Simulation summary

BaMg3Se4 (space group Pm-3m)
functional: BLYP
remark: doubtful: it includes the strain energy of another functional's geometry
enthalpy of formation: -1.3 eV/atom

CrNbP (space group Pnma)
functional: r²SCAN
enthalpy of formation: -0.8 eV/atom

Ni2MgO4 (space group Pmmn)
functional: r2SCAN+U
enthalpy of formation: -1.5 eV/atom

WTiAg2O6 (space group P-1), NM calculation
functional: r²SCAN
enthalpy of formation: -1.9 eV/atom

ScLaGe (space group P4/nmm)
functional: r²SCAN
enthalpy of formation: -0.8 eV/atom

BiTl2Te3 (space group Immm)
functional: r2SCAN+rVV10
enthalpy of formation: -0.3 eV/atom

orthorhombic SiSe2 (space group Ibam)
functional: AM05
remark: it relaxed far from the starting structure
enthalpy of formation: -0.5 eV/atom
observed: formation enthalpy = -180 kJ/mol (298 K, thermochemical tables)

Al3RuCo2 (space group P4/mmm)
functional: GGA-PBEsol
enthalpy of formation: -0.6 eV/atom

ZrGd2O5 (space group Cmcm)
functional: r²SCAN
enthalpy of formation: -3.7 eV/atom

Ga5MnSc3 (space group Amm2)
functional: r²SCAN
enthalpy of formation: -0.6 eV/atom

LuY (space group P-3m1), SL with (m, n) = (2, 2)
functional: HSE
enthalpy of formation: 0.0 eV/atom

IrTmO4 (space group P2/c)
functional: r²SCAN
enthalpy of formation: -2.1 eV/atom

Al3Be16Co4 (space group P-43m)
functional: r²SCAN
enthalpy of formation: -0.2 eV/atom

CaFe2O4-type In2SrO4
functional: r2SCANh
enthalpy of formation: -2.2 eV/atom

PdK2Cl3Br (space group Amm2)
functional: r²SCAN
enthalpy of formation: -1.6 eV/atom

KBiTc2O6 (space group Pmn21)
functional: r2SCAN+rVV10
enthalpy of formation: -1.7 eV/atom

CrV5 (space group Cmmm)
functional: r²SCAN
enthalpy of formation: 0.0 eV/atom

MoTi2S4Se2 (space group Cm)
functional: r2SCAN+D3(BJ)
enthalpy of formation: -1.2 eV/atom

ZnKPO4 (space group Pna2_1)
functional: r2SCAN+rVV10
enthalpy of formation: -2.3 eV/atom

InP
functional: r2SCAN0
enthalpy of formation: -0.4 eV/atom
observed: formation enthalpy = -88.7 kJ/mol (298 K)

Al3CoHf2 (space group P6_3/mmc)
functional: r²SCAN
enthalpy of formation: -0.5 eV/atom

AuPtNb2 (space group Cmmm)
functional: revTPSS
remark: doubtful: it includes the strain energy of another functional's geometry
enthalpy of formation: -0.4 eV/atom

Y2LaLi (space group R-3m)
functional: r²SCAN
enthalpy of formation: 0.1 eV/atom

CaBi2S4 (space group R-3m), sheet, 1 layer
functional: r2SCAN+D3(BJ)
enthalpy of formation: -1.0 eV/atom